Measured properties

composition	unit-cell volume (experimental)
Sr2FeReO6 (tetragonal double perovskite, I4/m, 20 atoms per cell)	242.7 Å³, or 12.13 Å³ per atom
Ca4In3Au10 (Cmce, 68 atoms per cell, 273 K, diffraction)	1402 Å³, or 20.62 Å³ per atom
Mg2TiO4 (spinel, Fd-3m, Z = 8)	592.7 Å³, or 10.58 Å³ per atom
CeHg (CsCl type, Pm-3m, Z = 1, 298 K)	55.52 Å³, or 27.76 Å³ per atom
La2Mn3Cu9As7 (P-6, Z = 1, 173 K, diffraction)	343.8 Å³, or 16.37 Å³ per atom
LiMn2O4 (spinel, Fd-3m, 56 atoms per cell)	559.9 Å³, or 10.00 Å³ per atom
Ti3Sn (DO19, P63/mmc, Z = 2)	145.3 Å³, or 18.16 Å³ per atom
CeIrIn5 (HoCoGa5 type, P4/mmm, 7 atoms per cell)	163.6 Å³, or 23.37 Å³ per atom
MoS2 (2H, P63/mmc, Z = 2)	106.3 Å³, or 17.71 Å³ per atom
EuB6 (CaB6 type, Pm-3m, 7 atoms per cell, 300 K)	73.35 Å³, or 10.48 Å³ per atom
Ag25Bi3O18 (P-3, Z = 1, diffraction)	725.6 Å³, or 15.77 Å³ per atom
Fe3B (tetragonal Ti3P type, P42/n, 32 atoms per cell)	319.5 Å³, or 9.98 Å³ per atom
Zr (hexagonal, P63/mmc, 2 atoms per cell)	46.35 Å³, or 23.18 Å³ per atom
C5H13O2N2Cl (P21, 46 atoms per cell, 100 K, diffraction)	391.9 Å³, or 8.52 Å³ per atom
TbMg2 (P63/mmc, Z = 4, diffraction)	315.1 Å³, or 26.26 Å³ per atom
Co2TiO4 (alloy, Fd-3m, 56 atoms per cell, powder X-ray diffraction)	603.9 Å³, or 10.78 Å³ per atom
BaLa2BeO5 (P21/c, Z = 4, diffraction)	504.4 Å³, or 14.01 Å³ per atom
Ag3AuS2 (P4132, Z = 8, diffraction)	918.3 Å³, or 19.13 Å³ per atom
KTe (P-62m, 12 atoms per cell, diffraction)	523.9 Å³, or 43.66 Å³ per atom
SeO2 (downeyite, P42/mbc, 24 atoms per cell)	354.3 Å³, or 14.76 Å³ per atom
Cd2Re2O7 (pyrochlore, Fd-3m, 88 atoms per cell, single crystal, single-crystal X-ray diffraction)	1067 Å³, or 12.13 Å³ per atom
CrB2 (P6/mmm, 3 atoms per cell, polycrystal, X-ray diffraction)	23.48 Å³, or 7.83 Å³ per atom
C5H10O3N2 (P212121, 80 atoms per cell, 50 K, diffraction)	688.8 Å³, or 8.61 Å³ per atom
CePdMg (P-62m, 9 atoms per cell)	208 Å³, or 23.11 Å³ per atom